Measured properties

As measured, Ni3Sn (Mg3Cd type (D0_19), low-temperature form, P63/mmc, 8 atoms per cell, Sn-rich limit of homogeneity range) is found to have a volume of the unit cell of 103.9 Å³.
As measured, CuBr (hexagonal, P63mc, Z = 2, high-temperature phase above 384 C) is found to have a volume of the unit cell of 95.07 Å³.
As measured, ZrSiO4 (zircon, I41/amd, 24 atoms per cell, natural, 1.2 wt% HfO2) is found to have a volume of the unit cell of 260.8 Å³.
As measured, CuH3C3S3N3Cl (Pa-3, Z = 8, 120 K, diffraction) is found to have a volume of the unit cell of 1602 Å³.
As measured, NaH5C6PO3 (C2/c, 128 atoms per cell, 110 K, diffraction) is found to have a volume of the unit cell of 1338 Å³.
NpAsS (ZrSiS type, P4/nmm, 6 atoms per cell) was studied experimentally, and its volume of the unit cell equals 125.8 Å³.
CaS (cubic, Fm-3m, Z = 4) was studied experimentally, and its volume of the unit cell equals 183.5 Å³.
As measured, CrSb (NiAs type, P63/mmc, Z = 2, 298 K) is found to have a volume of the unit cell of 80.55 Å³.
As measured, HgB2(CN)8 (P-3m1, 19 atoms per cell) is found to have a volume of the unit cell of 318.4 Å³.
Ca4Pb6Si6O21Cl2 (nasonite, P63/m, 78 atoms per cell) was studied experimentally, and its volume of the unit cell equals 1168 Å³.
CaWO4 (scheelite, I41/a, Z = 4, powder, XRD) was studied experimentally, and its volume of the unit cell equals 311.6 Å³.
CrFe2Si (Fm-3m, Z = 4, 295 K, powder X-ray diffraction) was studied experimentally, and its volume of the unit cell equals 182.1 Å³.